Computed values

1. ScAuSe2 [P-3m1]: DFT-LDA (remark: doubtful: the gap is so narrow that the bands may be crossed or inverted) calculated band gap 0.12 eV
2. monoclinic ordered Y₃SiTe₀.₅S₁.₅ [C2/m]: r2SCAN meta-GGA calculated band gap 0.00 eV
3. orthorhombic SrPd₅Ge₃ [Cmcm]: HSE06 hybrid DFT calculated band gap 0.00 eV
4. monoclinic Ca₂RhCu [P2₁/m]: r2SCAN meta-GGA calculated band gap 0.00 eV
5. cubic Rb₂TeI₆ [Fm3̄m], based on the r²SCAN-rVV10 crystal structure: HSE06 hybrid DFT calculated band gap 1.69 eV [experimental value: Rb2TeI6 (P4/mnc): optical gap 1.46 eV (300 K, diffuse reflectance)]
6. monoclinic BaGaAl [C2]: r2SCAN meta-GGA calculated band gap 0.00 eV
7. hexagonal Mn₄SnSb₃ [P6̄m2]: r2SCAN meta-GGA calculated band gap 0.00 eV
8. tetragonal SnSi₂ [I4₁/amd], -1.5% equibiaxial strain in (001): HSE06 hybrid DFT calculated band gap 0.67 eV
9. monoclinic Zn₂S₃ [P2₁]: r²SCAN+rVV10 calculated band gap 1.59 eV
10. CeUVO6 [P-31c]: HSE06 hybrid DFT calculated band gap 2.02 eV
11. V3Cr5 [P4/mmm], -1% biaxial strain in the (110) plane: r2SCAN meta-GGA calculated band gap 0.00 eV
12. hexagonal LaIr(101̄0) surface [P6₃/mmc], 11.5 Å slab: vdW-DF-cx calculated band gap 0.00 eV
13. orthorhombic Mn₂BeSi₃ [Amm2]: r2SCAN meta-GGA calculated band gap 0.55 eV
14. YScSeS [Pm]: DFT (PBEsol) calculated band gap 0.00 eV
15. rhombohedral YCd₂BiO₆ [R3]: evGW0@r²SCAN calculated band gap 2.94 eV
16. tetragonal Fr₂NbBr₅Cl [I4mm]: HSE06 hybrid DFT calculated band gap 1.51 eV